compound	symmetry	system	method	remark	ω_max(Γ) [1/cm]	measured
cubic cesium sodium zinc fluoride Cs₂NaZnF₆	#225	at 4 GPa	optPBE-vdW	without LO-TO splitting	394	-
AlScIn2N4	C2/m	-	r2SCAN meta-GGA	without LO-TO splitting	641	-
GaAl3N2P2	P3m1	-	DFT (PBEsol)	without LO-TO splitting	687	-
Ca3In2As4	Pnnm	-	r²SCAN+rVV10	without LO-TO splitting	248	-
monoclinic C₂₀H₈N₂S₄	#4	at 3 GPa	r²SCAN+D3(BJ)	without LO-TO splitting	3287	-
monoclinic K₃MoO₇P	#12	-	r2SCAN meta-GGA	without LO-TO splitting	1141	-
tetragonal FeCuYBaO₅	#99	-	PBEsol+U	without LO-TO splitting	631	FeCuYBaO5 (alloy, P4/mmm): highest zone-centre phonon 675 cm⁻¹ (300 K, Raman)
TeSe2	C2	+0.8% uniaxial strain along [010]	rVV10	doubtful: it relaxed to a cell whose proportions differ from the given one's by over 8%; without LO-TO splitting	167	-
GeNTe	C2/m	-	r²SCAN+rVV10	has imaginary modes; without LO-TO splitting	2374	-
Sr4PbO5	I4	-	r2SCAN meta-GGA	without LO-TO splitting	362	-
Ca2PtAuP2	P-6m2	-	r2SCAN meta-GGA	without LO-TO splitting	306	-
monoclinic barium yttrium lutetium oxide Ba₄Y₃LuO₁₀	#8	biaxially strained by -3% in the (010) plane	DFT (PBEsol)	without LO-TO splitting	720	-
trigonal rhodium zinc antimonide Rh₃Zn₂Sb	#164	+3% axial strain in the [112̄0] direction	PET-OMat-S (machine-learned potential)	without LO-TO splitting	196	-
orthorhombic Eu₂CdBi₂ intermetallic	#36	-	DFT (PBEsol)	without LO-TO splitting	131	-
cubic TiRu₂ intermetallic	#227	fixed TiCo₂ cell	r2SCAN meta-GGA	without LO-TO splitting	524	-
HfZnIn2	P4/mmm	-	WC	without LO-TO splitting	182	-
triclinic C₄H₄GaI₃N₂	#2	at 2 GPa	rVV10	without LO-TO splitting	3119	-
A15 V3Ga	Pm-3n	+1.8% shear strain between [110] and [001]	PET-MAD-S 1.6 (machine-learned potential)	without LO-TO splitting	253	-
rhombohedral ordered Mg₀.₅Cd₀.₂₅Zn₀.₂₅Se	#160	-	MACE-MPA-0 (machine-learned potential)	without LO-TO splitting	308	-
orthorhombic strontium copper oxide Sr₂Cu₃O₅	#71	-	r2SCAN meta-GGA	has imaginary modes; without LO-TO splitting	572	-
rhombohedral vanadium cobalt silicide VCo₃Si₄	#146	-	DFT (PBEsol)	without LO-TO splitting	458	-
triclinic ordered Hf₀.₇₅Zr₀.₂₅O₂	#1	-	r2SCAN meta-GGA	without LO-TO splitting	737	-
Cu2BrI	P42cm	-	HSE06+D3(BJ)	without LO-TO splitting	310	-
rock-salt quicklime	-	-	r²SCAN+D4	without LO-TO splitting	288	highest zone-centre phonon 295 cm⁻¹ (infrared dielectric response)